Calculations on CaLa2RuC4 [C2/m] with DFT-r2SCAN yield an energy above hull of 76 meV/atom, a cohesive energy of 6.10 eV/atom, a states at Fermi level of 0.38 per eV per atom, an unenhanced Sommerfeld coefficient of 7.20 mJ/(mol K²) and a density of 5.72 g/cm³.

Calculations on VCrGaC [P-6m2] with DFT-r2SCAN yield an energy above hull of 25 meV/atom, a cohesive energy of 4.99 eV/atom, a states at Fermi level of 0.47 per eV per atom, an unenhanced Sommerfeld coefficient of 4.48 mJ/(mol K²) and a density of 6.60 g/cm³.

With DFT-r2SCAN, we obtain for Ca3Zn3In8 [Immm] an energy above hull of 64 meV/atom, a cohesive energy of 2.47 eV/atom, a states at Fermi level of 0.31 per eV per atom, an unenhanced Sommerfeld coefficient of 10.4 mJ/(mol K²) and a density of 6.14 g/cm³.

Calculations on K2Ce2InS6 [C2/m] with r2SCAN+rVV10 yield an energy above hull of 72 meV/atom, a cohesive energy of 4.58 eV/atom, a states at Fermi level of 0.94 per eV per atom, an unenhanced Sommerfeld coefficient of 24.3 mJ/(mol K²) and a density of 3.56 g/cm³.

Calculations on RhPt7Cu4 [P-3m1] with DFT-r2SCAN yield an energy above hull of 31 meV/atom, a cohesive energy of 5.18 eV/atom, a states at Fermi level of 0.91 per eV per atom, an unenhanced Sommerfeld coefficient of 25.7 mJ/(mol K²), a density of 16.94 g/cm³ and a formation energy with spin-orbit coupling of -0.112 eV/atom.

Calculations on CeNi2Al5 [Immm] with DFT-r2SCAN yield an energy above hull of 0.0 meV/atom, a cohesive energy of 4.52 eV/atom, a states at Fermi level of 0.38 per eV per atom, an unenhanced Sommerfeld coefficient of 7.12 mJ/(mol K²) and a density of 4.90 g/cm³.

Calculations on NpFe4Al8 [I4/mmm] with DFT-r2SCAN yield an energy above hull of 0.0 meV/atom, a cohesive energy of 4.31 eV/atom, a states at Fermi level of 0.45 per eV per atom, an unenhanced Sommerfeld coefficient of 13.9 mJ/(mol K²), a density of 5.88 g/cm³ and a formation energy with spin-orbit coupling of -0.330 eV/atom. Experiment gives it a Sommerfeld coefficient of 183 mJ/(mol K²) (from the specific heat, on a polycrystal).

Calculations on Sc4Ta2In3C3 [C2/c] with DFT-r2SCAN yield an energy above hull of 19 meV/atom, a cohesive energy of 5.86 eV/atom, a states at Fermi level of 0.47 per eV per atom, an unenhanced Sommerfeld coefficient of 13.4 mJ/(mol K²), a density of 7.40 g/cm³ and a formation energy with spin-orbit coupling of -0.692 eV/atom.